{"formula": "HoN", "sg": "Fm-3m", "experiment": "a = 4.874 Å (NaCl type)", "xc": "HSEsol", "lattice parameter a [Å]": 4.813}
{"formula": "NbV4Rh", "sg": "F-43m", "xc": "r²SCAN", "lattice parameter a [Å]": 6.989, "D_calc [g/cm^3]": 7.775, "⟨d_NN⟩ [Å]": 2.608, "minimum first-shell distance around Rh [Å]": 2.898, "longest Rh bond length in the first coordination shell [Å]": 3.026}
{"formula": "alpha-molybdenum(IV) telluride", "case": "-1.5% uniaxial strain along [1-100]", "experiment": "unstrained MoTe2 (2H, P63/mmc): a = 3.517 Å; unstrained MoTe2 (P63/mmc): density = 7.7 g/cm³", "xc": "r²SCAN+rVV10", "lattice parameter a [Å]": 3.506, "unit cell dimension c [Å]": 14.22, "D_calc [g/cm^3]": 7.632, "⟨d_NN⟩ [Å]": 2.709, "minimum first-shell distance around Te [Å]": 2.709, "longest Te bond length in the first coordination shell [Å]": 2.721}
{"formula": "chalcopyrite AgGaSe2", "sg": "I-42d", "case": "+0.8% uniaxial strain along [110]", "experiment": "unstrained AgGaSe2 (chalcopyrite, I-42d): a = 5.985, c = 10.9 Å (298 K); unstrained AgGaSe2 (tetragonal, I-42d): density = 5.741 g/cm³ (single crystal)", "xc": "HSE06", "lattice parameter a [Å]": 6.052, "unit cell dimension c [Å]": 11.00, "D_calc [g/cm^3]": 5.530, "⟨d_NN⟩ [Å]": 2.486, "minimum first-shell distance around Se [Å]": 2.426, "longest Se bond length in the first coordination shell [Å]": 2.674}
{"formula": "3R-copper(I) gallium oxide", "experiment": "a = 2.97, c = 17.17 Å (3-layer polytype, powder)", "xc": "r²SCAN+D3", "lattice parameter a [Å]": 2.953, "unit cell dimension c [Å]": 17.122}
{"formula": "C5H11NO5", "sg": "Cc", "case": "at 2 GPa", "xc": "HSE06+D3", "lattice parameter a [Å]": 9.132, "unit cell dimension b [Å]": 10.24, "unit cell dimension c [Å]": 7.704, "D_calc [g/cm^3]": 1.666, "⟨d_NN⟩ [Å]": 1.096, "minimum first-shell distance around H [Å]": 0.982}
{"formula": "ReWTe4", "sg": "P-3m1", "xc": "rev-vdW-DF2", "lattice parameter a [Å]": 3.584, "unit cell dimension c [Å]": 27.58, "D_calc [g/cm^3]": 9.528, "⟨d_NN⟩ [Å]": 2.721}
{"formula": "Mn₃P", "sg": "#63", "case": "-2.4% uniaxial strain along [010]", "experiment": "unstrained Mn3P (I-4): density = 6.7 g/cm³", "xc": "GGA-PBEsol", "lattice parameter a [Å]": 3.477, "unit cell dimension b [Å]": 14.47, "unit cell dimension c [Å]": 3.483, "D_calc [g/cm^3]": 7.420, "⟨d_NN⟩ [Å]": 2.236, "minimum first-shell distance around Mn [Å]": 2.185}
{"formula": "Bi2ZnB2O7", "sg": "Pba2", "experiment": "a = 10.823, b = 11.016, c = 4.884 Å (293 K, diffraction, on the paper's own axes)", "xc": "revTPSS", "lattice parameter a [Å]": 10.856, "unit cell dimension b [Å]": 10.989, "unit cell dimension c [Å]": 4.917}
{"formula": "face-centered cubic palladium", "case": "-1.6% uniaxial strain along [111]", "experiment": "unstrained Pd (Fm-3m): a = 3.891 Å; unstrained Pd (cubic, Fm-3m): density = 12 g/cm³ (293 K)", "xc": "r²SCAN", "lattice parameter a [Å]": 3.903, "D_calc [g/cm^3]": 11.89, "⟨d_NN⟩ [Å]": 2.740, "minimum first-shell distance around Pd [Å]": 2.740, "longest Pd bond length in the first coordination shell [Å]": 2.780, "⟨ε_⊥⟩ [%]": 0.584}
{"formula": "Ti₅GeSi₂", "sg": "#40", "xc": "GGA-PBEsol", "lattice parameter a [Å]": 5.096, "unit cell dimension b [Å]": 7.439, "unit cell dimension c [Å]": 12.87}
{"formula": "hexagonal InGaO₃", "experiment": "a = 3.31, c = 12.039 Å (database record of J. Inorg. Nucl. Chem. 30)", "xc": "vdW-DF3-opt2", "lattice parameter a [Å]": 3.342, "unit cell dimension c [Å]": 12.128}
{"formula": "Ba₂AuAs", "sg": "#225", "xc": "HSE06", "lattice parameter a [Å]": 5.653, "unit cell dimension b [Å]": 5.653, "unit cell dimension c [Å]": 7.994, "D_calc [g/cm^3]": 7.106, "⟨d_NN⟩ [Å]": 3.462, "average bond length from As to its 8 closest atoms [Å]": 3.462}
{"formula": "MgTlF3", "sg": "Pm-3m", "case": "at 2 GPa", "xc": "r²SCAN", "lattice parameter a [Å]": 4.048, "D_calc [g/cm^3]": 7.151, "⟨d_NN⟩ [Å]": 2.192, "minimum first-shell distance around F [Å]": 2.024, "longest F bond length in the first coordination shell [Å]": 2.024, "volume strain ε_V [%]": -2.331}
{"formula": "Nb₆C₅N", "sg": "#162", "case": "-1.5% biaxial strain in the (0001) plane", "xc": "r²SCAN", "lattice parameter a [Å]": 5.276, "unit cell dimension c [Å]": 5.419, "D_calc [g/cm^3]": 8.027, "⟨d_NN⟩ [Å]": 2.214, "minimum first-shell distance around C [Å]": 2.207, "longest C bond length in the first coordination shell [Å]": 2.231}
{"formula": "C₂₆H₁₀F₄S₄", "sg": "#14", "case": "at 0.5 GPa", "xc": "r²SCAN+D3(BJ)", "lattice parameter a [Å]": 3.728, "unit cell dimension b [Å]": 12.30, "unit cell dimension c [Å]": 21.11, "D_calc [g/cm^3]": 1.830, "⟨d_NN⟩ [Å]": 1.270, "minimum first-shell distance around S [Å]": 1.703}
{"formula": "BaHgS₂", "sg": "#26", "experiment": "a = 4.217, b = 14.409, c = 7.335 Å (296 K, diffraction, on the paper's own axes)", "xc": "revPBE", "lattice parameter a [Å]": 4.320, "unit cell dimension b [Å]": 14.803, "unit cell dimension c [Å]": 7.535}
{"formula": "ScTe₃", "sg": "#63", "xc": "rev-vdW-DF2", "lattice parameter a [Å]": 4.259, "unit cell dimension b [Å]": 24.69, "unit cell dimension c [Å]": 4.264, "D_calc [g/cm^3]": 6.338, "⟨d_NN⟩ [Å]": 3.007}
{"formula": "hexagonal Ni₃Sn", "case": "+3% uniaxial strain along [11-20]", "experiment": "unstrained Ni3Sn (LT, Mg3Cd type, P63/mmc): a = 5.293, c = 4.249 Å (powder, X-ray diffraction)", "xc": "r²SCAN", "lattice parameter a [Å]": 5.249, "unit cell dimension c [Å]": 4.179, "D_calc [g/cm^3]": 9.629, "⟨d_NN⟩ [Å]": 2.538, "minimum first-shell distance around Ni [Å]": 2.510, "longest Ni bond length in the first coordination shell [Å]": 2.841}
{"formula": "ScPdSi", "sg": "#187", "xc": "r²SCAN", "lattice parameter a [Å]": 4.244, "unit cell dimension c [Å]": 6.373, "D_calc [g/cm^3]": 5.996, "⟨d_NN⟩ [Å]": 2.594}
{"formula": "ScBi₃Sb₂Te₉", "sg": "#156", "case": "-0.5% uniaxial strain along [11-20]", "xc": "HSE06+D3", "lattice parameter a [Å]": 4.295, "unit cell dimension c [Å]": 31.04, "D_calc [g/cm^3]": 6.933, "⟨d_NN⟩ [Å]": 3.013, "minimum first-shell distance around Te [Å]": 2.867, "longest Te bond length in the first coordination shell [Å]": 3.283}
{"formula": "In₄GaAs₃Sb₂", "sg": "#160", "case": "at 3 GPa", "xc": "r²SCAN", "lattice parameter a [Å]": 4.312, "unit cell dimension c [Å]": 53.11, "D_calc [g/cm^3]": 5.808, "⟨d_NN⟩ [Å]": 2.609, "minimum first-shell distance around As [Å]": 2.570, "longest As bond length in the first coordination shell [Å]": 2.627}
{"formula": "gamma-indium(II) selenide", "case": "substitutional lead on the selenium site (PbSe) (site 2 of 2), 1 in 14", "xc": "r²SCAN+D3(BJ)", "lattice parameter a [Å]": 4.098, "unit cell dimension c [Å]": 24.70, "doped-site bond distance d_avg, averaged over the 3 nearest neighbours [Å]": 2.806, "ΔV/V (per-atom volumes) [%]": 1.291}
{"formula": "Zn2SiO4", "sg": "I-42d", "case": "Be substituting for Zn, 1 in 8", "xc": "HSE06", "lattice parameter a [Å]": 6.909, "unit cell dimension c [Å]": 6.421, "doped-site bond distance d_avg, averaged over the 4 nearest neighbours [Å]": 1.690, "ΔV/V (per-atom volumes) [%]": -4.193}
{"formula": "Y5Cu4Ga", "sg": "P4/mmm", "case": "+2.4% uniaxial strain along [001]", "xc": "r²SCAN", "lattice parameter a [Å]": 3.462, "unit cell dimension c [Å]": 17.88, "D_calc [g/cm^3]": 5.957, "⟨d_NN⟩ [Å]": 3.021, "minimum first-shell distance around Cu [Å]": 3.009, "longest Cu bond length in the first coordination shell [Å]": 3.020}
{"formula": "In₃Ga₅P₆As₂", "sg": "#160", "xc": "r²SCAN", "lattice parameter a [Å]": 4.007, "unit cell dimension c [Å]": 79.05}
{"formula": "open-framework elemental silicon (Si24)", "case": "+1.6% uniaxial strain along [010]", "experiment": "Si (Cmcm): a = 3.818, b = 10.692, c = 12.637 Å (powder X-ray diffraction, on the paper's own axes); unstrained Si (Si24, Cmcm): density = 2.163 g/cm³", "xc": "HSE06", "lattice parameter a [Å]": 3.819, "unit cell dimension b [Å]": 10.86, "unit cell dimension c [Å]": 12.64, "D_calc [g/cm^3]": 2.135, "⟨d_NN⟩ [Å]": 2.357, "minimum first-shell distance around Si [Å]": 2.355}
{"formula": "KPrS2", "sg": "R-3m", "case": "+1.6% biaxial strain in the (0001) plane", "experiment": "unstrained KPrS2 (R-3m): a = 4.192, c = 21.892 Å", "xc": "GGA-PBEsol", "lattice parameter a [Å]": 4.189, "unit cell dimension c [Å]": 21.47, "D_calc [g/cm^3]": 3.727, "⟨d_NN⟩ [Å]": 2.923, "minimum first-shell distance around S [Å]": 2.825, "longest S bond length in the first coordination shell [Å]": 2.825}
{"formula": "ferrous orthotitanate", "sg": "#74", "xc": "vdW-DF3-opt2", "lattice parameter a [Å]": 5.808, "unit cell dimension b [Å]": 5.987, "unit cell dimension c [Å]": 8.482}
{"formula": "YNiGe₃", "sg": "#65", "experiment": "a = 4.06, b = 21.529, c = 4.063 Å (SmNiGe3-type orthorhombic, powder XRD, on the paper's own axes)", "xc": "vdW-DF2", "lattice parameter a [Å]": 4.292, "unit cell dimension b [Å]": 22.183, "unit cell dimension c [Å]": 4.247}
{"formula": "C26H18Se2", "sg": "P-1", "case": "at 4 GPa", "experiment": "C26H18Se2 (P-1): a = 10.598, b = 11.575, c = 9.947 Å (single crystal, 292.2 K, single-crystal X-ray diffraction, on the paper's own axes)", "xc": "HSE06+D3", "lattice parameter a [Å]": 9.554, "unit cell dimension b [Å]": 9.903, "unit cell dimension c [Å]": 10.02, "D_calc [g/cm^3]": 2.006, "⟨d_NN⟩ [Å]": 1.167, "minimum first-shell distance around H [Å]": 1.075}
{"formula": "Ni4SiGe3", "sg": "Pm", "case": "-1.5% biaxial strain in the (010) plane", "xc": "r²SCAN", "lattice parameter a [Å]": 5.209, "unit cell dimension b [Å]": 3.458, "unit cell dimension c [Å]": 5.677, "D_calc [g/cm^3]": 7.808, "⟨d_NN⟩ [Å]": 2.301, "minimum first-shell distance around Si [Å]": 2.251}